First-principles data

## wurtzite ZnS [P6₃mc], +1.6% strain applied along the [0001] axis
GGA-PBEsol results
average lateral strain: -0.384 %

## wurtzite ZnO [P6₃mc]
PBE+D3 results
cell volume per atom: 12.3 Å^3/atom
measured: volume 11.90 Å³/atom (293 K, diffraction)